## BiRhS (space group P213, cubic), bismuth vacancy, in the growth that favours it most
r2SCAN with HSE06 band edges results
remark: further charges may be stable
defect formation energy E^f for a mid-gap Fermi level: 2.79 eV

## LiTaO3 (space group R-3c)
r2SCAN+rVV10 results
G: 112 GPa
E: 275 GPa
measured: LiTaO3 (R3c): Young's modulus = 200 GPa (approximate value); LiTaO3 (trigonal, R3c): shear modulus = 92.02 GPa (298 K, Hill average of measured adiabatic single-crystal elastic constants)

## Cl2Nd2O7Ta2 (space group C2/m, monoclinic)
HSE results
remark: 4f levels left out
calculated smallest valence-to-conduction band separation at the same k-point: 4.72 eV

## ordered K1.5Na0.5CrO4 (space group C2/c, monoclinic)
r²SCAN results
average volume per atom: 16 Å³/atom
measured: volume = 15.86 Å³/atom (diffraction)

## CuLi2P (space group F-43m, cubic)
PET-OMat-S (machine-learned potential) results
frequency of the lowest Γ-point optical mode (negative values denote imaginary frequencies): 159.5 1/cm
Tr(κL)/3 at 300 K: 1.633 W/(m K)
lattice thermal conductivity (κxx + κyy + κzz)/3 at 300 K with one isotope per element: 1.645 W/(m K)

## SrCuAgSi2 (space group I-4m2)
r²SCAN results
ωp: 5.54 eV
square root of the mean-square Fermi velocity: 8.46 ×10⁵ m/s
figure of merit ρ0λ: 13.8 ×10⁻¹⁶ Ω m²
plasma frequency along the direction where it is lowest: 5.19 eV
highest plasma frequency ωp in any direction: 6.19 eV
ρ × λ (best axis): 11.1 ×10⁻¹⁶ Ω m²

## CaSn4Te5 (space group Immm, orthorhombic)
r2SCAN+rVV10 results
Te a-axis RMS displacement at 298 K: 0.101 Å
rms vibrational amplitude of Te in the b direction at 298 K: 0.109 Å
rms vibrational amplitude of tellurium in the c direction at 298 K: 0.103 Å

## GaSiTa3 (space group Cmmm, orthorhombic)
r²SCAN results
remark: 50% if the elements aren't told apart
dominant facet family's share of the equilibrium crystal shape (ECS) area: 28 %